DFT results

IrGeP [Pmn2_1], hole-type charge carriers by r2SCAN+SOC (remark: The undoped crystal's own electrons and holes change the coefficient by 10 μV/K or more up to 10¹⁸ per cm³ at 300 K, up to 10¹⁹ at 600 K and up to 10²⁰ at 900 K, and the second set's often at heavier doping and lower temperature too. Those values hang on the gap, and on giving electrons and holes the same relaxation time. r2SCAN usually makes a gap too narrow. HSE06 gives these bands a gap of 0.45 eV) -> (S²σ/τ)_max at T = 300 K 27 ×10¹⁰ W/(m K² s), (S²σ/τ)_max at T = 600 K 82 ×10¹⁰ W/(m K² s), (S²σ/τ)_max at T = 900 K 130 ×10¹⁰ W/(m K² s)
α-Hf2O(PO4)2 [C2/m] by DFT (r2SCAN) -> cohesive energy including spin-orbit coupling 6.53 eV per atom
Mn2Se3 [P2_1/m] by MACE-MPA-0 (machine-learned potential) -> V/N 21.1 Å^3/atom
silver metasilicate (Ag2SiO3) [P2_1/c] by DFT (r2SCAN) -> r2SCAN phonon thermal conductivity in the a direction at 300 K from Boltzmann transport theory 1.05 W/mK, lattice contribution to the thermal conductivity along b at 300 K (Boltzmann transport, r2SCAN meta-GGA) 1.47 W/mK, r2SCAN BTE lattice thermal conductivity along c at 300 K 1.92 W/mK, phonon MFP at 50% of cumulative κL at 300 K from the Boltzmann transport equation with r2SCAN 2.1 nm, lattice contribution to the thermal conductivity at 300 K (directional average, single isotope per element, r2SCAN + BTE) 1.36 W/mK, relative weight of four-phonon processes in the scattering of heat-conducting phonons at 300 K (r2SCAN Boltzmann transport) 12.9 %
ScZrFeRh [P4mm] by DFT (r2SCAN) -> net magnetization 0.00 Bohr magnetons per atom
CoAu6Al [P4/mmm] by PET-OMat-S (machine-learned potential) (remark: not the ground state) -> V/N 16.9 Å^3/atom
Sc2Mg3Al3 [P-6m2] by DFT (r2SCAN) -> Bader partial charge averaged over Sc sites 1.18 e, Bader partial charge averaged over Mg sites 1.28 e, Bader partial charge averaged over Al sites -1.77 e
KGaSe2 [I-42d] by DFT-PBEsol -> lowest q = 0 optical phonon frequency ν_opt (minus sign if imaginary) 44.61 1/cm
HgZnS2 [P-4m2], temperature: 300, mass of: S, mass: 79.0 by Boltzmann equation in r2SCAN+rVV10, with S's mass set to 79 -> relative coherence contribution to the lattice thermal conductivity at 300 K (BTE, r2SCAN, one element's mass changed) 6.00 %, Γ_4ph/Γ_total of heat-carrying phonons at 300 K (r2SCAN, BTE, mass of one element changed) 32.0 %, mean free path Λ50 at which the normalized cumulative κ_lat reaches 0.5 (r²SCAN BTE, one element's mass modified, T = 300 K) 8.6 nm, a-axis lattice thermal conductivity κ_lat at 300 K with mass substitution on one element (r2SCAN, phonon BTE) 2.16 W/mK, κL along b at 300 K (r2SCAN, phonon BTE, modified mass for one element) 2.16 W/mK, c-axis lattice thermal conductivity at 300 K from the Boltzmann transport equation in r2SCAN with the atomic mass of one element altered 1.04 W/mK
Mg3Pt2Al [Fd-3m] by DFT (r2SCAN) -> wavelength of the reflectance dip 410 nm, reflectance R(λ_dip) 51 %
SrCaF4 [P4/mmm], at 300 K by DFT (r2SCAN) -> phononic part of the thermal conductivity 5.9 W/mK, isotopically pure lattice thermal conductivity 5.9 W/mK, κL at 100 nm grain size 4.3 W/mK, phonon thermal diffusivity Dph 2.4 mm²/s, ρc_v 2.50 MJ/(m³ K), heat-capacity-weighted relative anharmonic linewidth (% of phonon frequency) 3.3 [expt.: SrCaF4 (alloy, Fm-3m): thermal conductivity = 3.38 W/(m K) (295 K)]
ZrCoBN [P4/nmm] by DFT (r2SCAN) -> interband imaginary permittivity ε″ at 0.5 eV 10, interband imaginary permittivity ε″ at 0.75 eV 17, interband imaginary permittivity ε″ at 1 eV 7.9, interband imaginary permittivity ε″ at 1.25 eV 10, interband imaginary permittivity ε″ at 1.5 eV 11, interband imaginary permittivity ε″ at 2 eV 17